DFT results

* Ca2Ir4InGe3 (space group P-4m2): HSE average volume per atom 18.6 Å³ per atom
* TiKFrCl₆ (space group #216): HSE average volume per atom 30.8 Å³ per atom
* Al₅Cu₂NiCo₂ (space group #8): HSE average volume per atom 13.1 Å³ per atom
* Mo₂WSe₂Te₄ (space group #156), (0001)-plane biaxial strain: +1%: rVV10 average volume per atom 25.8 Å³ per atom
* Tl2SrNpSe4 (space group P2/m): r2SCAN+rVV10 average volume per atom 30.5 Å³ per atom
* PtGeO3 (space group Pmma), no spin: r²SCAN average volume per atom 13.1 Å³ per atom
* InNi₂Sc₄Si₄ (space group #12): r²SCAN average volume per atom 16.5 Å³ per atom
* Zn₂CuAg (space group #59): HSE (remark: doubtful: it relaxed to a cell whose proportions differ from the given one's by over 8%) average volume per atom 14.6 Å³ per atom
* SnCaS₂ (space group #123): HSEsol average volume per atom 23.2 Å³ per atom
* KBaTaReO6 (space group F-43m): HSE average volume per atom 12.9 Å³ per atom
* Fe₉Co₂Rh (space group #123): r²SCAN average volume per atom 10.3 Å³ per atom
* Co₆Nb₆Ta (space group #166), (101̄0)-plane biaxial strain: -1.5%: r²SCAN average volume per atom 13.8 Å³ per atom
* Au₂TaScCa (space group #119): r²SCAN average volume per atom 22.9 Å³ per atom
* SrSc2SnO6 (space group R3), at 4 GPa: WC average volume per atom 12.6 Å³ per atom
* TiMo4Al (space group C2/m): PET-OMat-S (machine-learned potential) average volume per atom 15.7 Å³ per atom
* Zn₅HgS₅Se (space group #156): GGA-PBEsol average volume per atom 20.7 Å³ per atom
* sodium manganese trifluoride (space group #62): r2SCAN+rVV10 average volume per atom 12.4 Å³ per atom; vs experiment: volume 12.76 Å³/atom (diffraction)
* CaCo2B6 (space group Immm): r²SCAN average volume per atom 8.8 Å³ per atom
* Pd₂Ag₂Ba₂Sb₃ (space group #119): HSE average volume per atom 27.5 Å³ per atom
* Zn₂Mg₆N (space group #225): r²SCAN average volume per atom 17.4 Å³ per atom
* Ni₄LaSi₂ (space group #140): r²SCAN average volume per atom 13.9 Å³ per atom
* CdP4 (space group P21/c): SCAN average volume per atom 20.5 Å³ per atom; vs experiment: volume 20.67 Å³/atom (diffraction)
* MgYLa (space group #12): r²SCAN average volume per atom 31.6 Å³ per atom
* Ca5Sb3F (space group I4/mcm): r2SCAN+rVV10 average volume per atom 27.4 Å³ per atom